Simulation summary

| formula | space group | system | method | remark | result | measured |
|---|---|---|---|---|---|---|
| NbAl3 | Pm-3m | - | MGGAC | - | electronic DOS in a window of about ±0.2 eV centered on the Fermi energy 0.535 states/eV per atom; Fermi-surface average of v$_{F}$ 5.915 10⁵ m/s | - |
| Hf3Zr3CoBi2 | P-62m | - | r2SCAN meta-GGA | - | electronic DOS in a window of about ±0.2 eV centered on the Fermi energy 0.671 states/eV per atom | - |
| ZrNi2P2 | I4/mmm | -1% biaxial strain in the (100) plane | r2SCAN meta-GGA | - | electronic DOS in a window of about ±0.2 eV centered on the Fermi energy 0.305 states/eV per atom; strain energy 2.784 meV per atom; average in-plane stress (tensile positive) -3.668 GPa | - |
| La$_{2}$CuNiSb$_{2}$ | P$\bar{6}$m2, #187 | - | HSE06 hybrid DFT | - | electronic DOS in a window of about ±0.2 eV centered on the Fermi energy 0.699 states/eV per atom | - |
| InAl$_{5}$(110) surface | P4/mmm, #123 | film 4.2 angstroms in thickness | GAM | doubtful | electronic DOS in a window of about ±0.2 eV centered on the Fermi energy 0.517 states/eV per atom | - |
| Ra$_{2}$YMoO$_{6}$ | Fm$\bar{3}$m, #225 | (001) biaxial strain, ε$_{∥}$ = +1.5%, ε$_{⊥}$ = 0 | HSE06 hybrid DFT | - | electronic DOS in a window of about ±0.2 eV centered on the Fermi energy 0.340 states/eV per atom; strain energy 7.291 meV per atom; average in-plane stress (tensile positive) 4.894 GPa | - |
| Cr$_{2}$Ru$_{3}$Ga | P4/mmm, #123 | - | optB88-vdW+SOC | - | electronic DOS in a window of about ±0.2 eV centered on the Fermi energy 0.939 states/eV per atom; largest on-site spin moment 1.536 μ_B; maximum on-site orbital magnetic moment (absolute value) 0.021 μ_B | - |
| NaGaTe2 | R-3m | on the lattice of NaScTe2 | DFT-LDA | doubtful | electronic DOS in a window of about ±0.2 eV centered on the Fermi energy 0.378 states/eV per atom | - |
| Sc$_{6}$CoNi | Pmmm, #47 | [010] axis strained uniaxially by +1.2% | DFT (PBEsol) | - | electronic DOS in a window of about ±0.2 eV centered on the Fermi energy 1.468 states/eV per atom; spin polarization near E$_{F}$ 0.86 %; largest on-site spin moment 0.169 μ_B; strain energy 0.675 meV per atom; uniaxial stress (tension positive) 1.024 GPa | - |
| Sn$_{2}$TiTe$_{2}$Se$_{4}$ | C2/m, #12 | - | SG4 | - | electronic DOS in a window of about ±0.2 eV centered on the Fermi energy 0.568 states/eV per atom | - |
| half-Heusler MnCoTe | - | [111] axis strained uniaxially by +1.5% | DFT-LDA | - | electronic DOS in a window of about ±0.2 eV centered on the Fermi energy 0.473 states/eV per atom; Fermi-surface average of v$_{F}$ 4.051 10⁵ m/s; spin polarization near E$_{F}$ 99.98 %; largest on-site spin moment 3.345 μ_B | - |
| Mo$_{2}$Mn$_{2}$FeCoGa$_{2}$ | P$\bar{4}$m2, #115 | - | vdW-DF-cx | - | electronic DOS in a window of about ±0.2 eV centered on the Fermi energy 0.830 states/eV per atom | - |
| Zr$_{2}$AgCd | P4/mmm, #123 | lattice parameters set to Zr$_{2}$AgZn values | LDA (VWN) | doubtful | electronic DOS in a window of about ±0.2 eV centered on the Fermi energy 1.103 states/eV per atom | - |
| HfTi4C5 | I4/m | (110) surface, 9.8 Å film | r2SCAN-L | - | electronic DOS in a window of about ±0.2 eV centered on the Fermi energy 0.151 states/eV per atom | - |
| Ti$_{2}$Ni$_{3}$ | C2/m, #12 | - | DFT (PBEsol) | - | electronic DOS in a window of about ±0.2 eV centered on the Fermi energy 0.947 states/eV per atom; polycrystalline shear modulus in the Voigt-Reuss-Hill approximation 56.17 GPa; Hill-averaged Young's modulus 152.8 GPa; Poisson's ratio (Voigt–Reuss–Hill average) 0.360; longitudinal sound velocity v$_{l}$ (polycrystalline) 5.918 km/s; isotropic aggregate V$_{S}$ 2.770 km/s | - |
| PdSn2 | Fm-3m | - | DFT (PBEsol) | - | electronic DOS in a window of about ±0.2 eV centered on the Fermi energy 0.389 states/eV per atom; Fermi-surface average of v$_{F}$ 9.596 10⁵ m/s; polycrystalline shear modulus in the Voigt-Reuss-Hill approximation 22.74 GPa; Hill-averaged Young's modulus 63.10 GPa; single-crystal elastic constant C11 127.2 GPa; single-crystal elastic constant C12 76.26 GPa | - |
| Ir$_{2}$CoNi | C2/m, #12 | [100] axis strained uniaxially by +1.5% | N12 | - | electronic DOS in a window of about ±0.2 eV centered on the Fermi energy 1.489 states/eV per atom; Fermi-surface average of v$_{F}$ 3.023 10⁵ m/s; spin polarization near E$_{F}$ -10.48 %; largest on-site spin moment 1.374 μ_B; strain energy 3.282 meV per atom; uniaxial stress (tension positive) 5.769 GPa | - |
| Au$_{2}$In$_{2}$Sn | P$\bar{3}$m1, #164 | - | MS2 | doubtful: the k-mesh, or the interpolation on it, may be too coarse | electronic DOS in a window of about ±0.2 eV centered on the Fermi energy 0.389 states/eV per atom | - |
| BeNi$_{2}$Si | P4/mmm, #123 | - | WC | - | electronic DOS in a window of about ±0.2 eV centered on the Fermi energy 0.436 states/eV per atom; Fermi-surface average of v$_{F}$ 6.321 10⁵ m/s | - |
| Y3Ni2Ag3 | P-62m | - | DFT-LDA | doubtful: the average over energy may be far from the value at the Fermi level itself, and can even change the other way | electronic DOS in a window of about ±0.2 eV centered on the Fermi energy 0.716 states/eV per atom | - |
| Hf$_{6}$CoGa$_{2}$ | P$\bar{6}$2m, #189 | under 8 GPa pressure | DFT-LDA | - | electronic DOS in a window of about ±0.2 eV centered on the Fermi energy 1.013 states/eV per atom | - |
| MoPtAl2 | P4/mmm | - | MS2 | - | electronic DOS in a window of about ±0.2 eV centered on the Fermi energy 0.683 states/eV per atom; Fermi-surface average of v$_{F}$ 3.384 10⁵ m/s | - |
| FeB | Cmcm, #63 | - | DFT (PBEsol) | - | electronic DOS in a window of about ±0.2 eV centered on the Fermi energy 0.803 states/eV per atom; Fermi-surface average of v$_{F}$ 2.489 10⁵ m/s; spin polarization near E$_{F}$ -55.85 %; largest on-site spin moment 1.169 μ_B | FeB (Pnma): ordered moment 1.1 μB (for Fe, 4 K, magnetisation) |
| Sc$_{2}$W | I4/mmm, #139 | - | r2SCAN+SOC | - | electronic DOS in a window of about ±0.2 eV centered on the Fermi energy 1.425 states/eV per atom; Fermi-surface average of v$_{F}$ 2.893 10⁵ m/s | - |